First-principles data

Q: What does r²SCAN give for MnRh2Zn (P4/mmm)?
A: The energy above the hull (EAH) is 15 meV per atom, the atomization energy per atom is 4.34 eV atom⁻¹, the N(E$_F$) is 0.57 per eV per atom, the bare Sommerfeld coefficient is 5.32 mJ/(mol K²) and the density ρ is 9.99 g cm⁻³.

Task: estimate the r²SCAN result for Cu4Al with Co on 3 of 16 Cu sites (remark: it fails the test of stability).
Answer: ΔV/V on formation from the elements -0.678 %, formation enthalpy ΔH$_f$ -0.0570 eV/atom and energy above the convex hull of competing phases 0.15 eV/atom

Q: What does r²SCAN give for V5WRu6 (P2/m)?
A: The energy above the hull (EAH) is 80 meV per atom, the atomization energy per atom is 5.97 eV atom⁻¹, the N(E$_F$) is 0.72 per eV per atom, the bare Sommerfeld coefficient is 20.3 mJ/(mol K²), the density ρ is 10.59 g cm⁻³ and the ΔE$_f$ with SOC is -0.206 eV atom⁻¹.

Task: estimate the r²SCAN result for Cu3 F12 K4 Pd1 (Im-3m).
Answer: energy above the hull (EAH) 17 meV per atom, atomization energy per atom 3.79 eV atom⁻¹, N(E$_F$) 0.16 per eV per atom, bare Sommerfeld coefficient 7.6 mJ/(mol K²) and density ρ 4.19 g cm⁻³

Task: estimate the r²SCAN result for EuCu5Al7 (Imm2).
Answer: energy above the hull (EAH) 0.0 meV per atom, atomization energy per atom 3.94 eV atom⁻¹, N(E$_F$) 0.29 per eV per atom, bare Sommerfeld coefficient 9.0 mJ/(mol K²) and density ρ 5.67 g cm⁻³

Task: estimate the PBEsol+DMFT result for Sc6RuSe2 (P-62m).
Answer: Sommerfeld parameter γ 17.622 mJ/(mol K²)

Q: What does r²SCAN give for Pt2 S1 Sc6 (P2$_1$/c)?
A: The energy above the hull (EAH) is 82 meV per atom, the atomization energy per atom is 5.36 eV atom⁻¹, the N(E$_F$) is 0.85 per eV per atom, the bare Sommerfeld coefficient is 18.09 mJ/(mol K²), the density ρ is 6.03 g cm⁻³ and the ΔE$_f$ with SOC is -1.087 eV atom⁻¹.

Q: What does r²SCAN give for L12 PuPt$_3$?
A: The energy above the hull (EAH) is 0.0 meV per atom, the atomization energy per atom is 5.94 eV atom⁻¹, the bare Sommerfeld coefficient is 10.44 mJ/(mol K²), the density ρ is 19.43 g cm⁻³ and the ΔE$_f$ with SOC is -0.840 eV atom⁻¹.
As measured, it has a formation enthalpy of -219 kJ/mol (298 K, Knudsen effusion mass spectrometry).

Task: estimate the r²SCAN result for Ba1 Ge2 (P-3m1).
Answer: energy above the hull (EAH) 26 meV per atom, atomization energy per atom 3.87 eV atom⁻¹, N(E$_F$) 0.10 per eV per atom, bare Sommerfeld coefficient 0.69 mJ/(mol K²) and density ρ 5.60 g cm⁻³
When Ba1 Ge2 (orthorhombic BaSi2 type, Pnma) is measured, the density is 5.14 g/cm³.

Task: estimate the r²SCAN+rVV10, harmonic, at constant volume result for Pa3Au4Zn2 (C2/m).
Answer: harmonic phonon specific heat C$_{ph}$ at 298 K using the r2SCAN functional 218.7 J/(mol K)

Q: What does r²SCAN give for Pd2Au2Zn3 (C2/m)?
A: The energy above the hull (EAH) is 48 meV per atom, the atomization energy per atom is 3.15 eV atom⁻¹, the N(E$_F$) is 0.23 per eV per atom, the bare Sommerfeld coefficient is 3.85 mJ/(mol K²), the density ρ is 11.96 g cm⁻³ and the ΔE$_f$ with SOC is -0.372 eV atom⁻¹.

Q: What does r²SCAN give for zircon-type ZrSiO$_4$?
A: The average atomic volume at room temperature is 11.02 Å3/atom, the mass density at room temperature is 4.60 g cm⁻³, the B$_{static}$ is 223 GPa, the B(0 K) is 218 GPa, the B(300 K) is 217 GPa and the heat capacity at constant pressure (T = 300 K) is 100.2 J/(mol K).
Experimentally, it has a volume of 10.95 Å³/atom (diffraction), a density of 4.56 g/cm³ (zircon, theoretical density), a bulk modulus of 227.98 GPa (zircon, single crystal, 298 K, adiabatic, Hill average from single-crystal elastic constants, ultrasonic pulse) and a heat capacity of 101 J/(mol K) (zircon, 293 to 323 K).

Task: estimate the r²SCAN+rVV10 result for Ba2YSe3 (C2/m).
Answer: energy above the hull (EAH) 34 meV per atom, atomization energy per atom 5.06 eV atom⁻¹, N(E$_F$) 0.32 per eV per atom, bare Sommerfeld coefficient 4.50 mJ/(mol K²) and density ρ 5.39 g cm⁻³

Task: estimate the r²SCAN result for PdP2O7 (P21/c).
Answer: heat capacity at 50 K and constant volume 18 J/(mol K), heat capacity at 100 K and constant volume 55 J/(mol K), heat capacity at 200 K and constant volume 115 J/(mol K), heat capacity at 298 K and constant volume 155 J/(mol K), heat capacity at 600 K and constant volume 213 J/(mol K) and heat capacity at 1000 K and constant volume 234 J/(mol K)

Task: estimate the r²SCAN result for Ge2 Ni9 V1 (P4/mmm).
Answer: energy above the hull (EAH) 3 meV per atom, atomization energy per atom 4.76 eV atom⁻¹, N(E$_F$) 0.41 per eV per atom, bare Sommerfeld coefficient 11.6 mJ/(mol K²) and density ρ 9.14 g cm⁻³

Task: estimate the r²SCAN result for Hf1 P2 Zr1 (P-3m1).
Answer: energy above the hull (EAH) 0.0 meV per atom, atomization energy per atom 6.20 eV atom⁻¹, N(E$_F$) 0.29 per eV per atom, bare Sommerfeld coefficient 2.76 mJ/(mol K²), density ρ 7.51 g cm⁻³ and ΔE$_f$ with SOC -1.497 eV atom⁻¹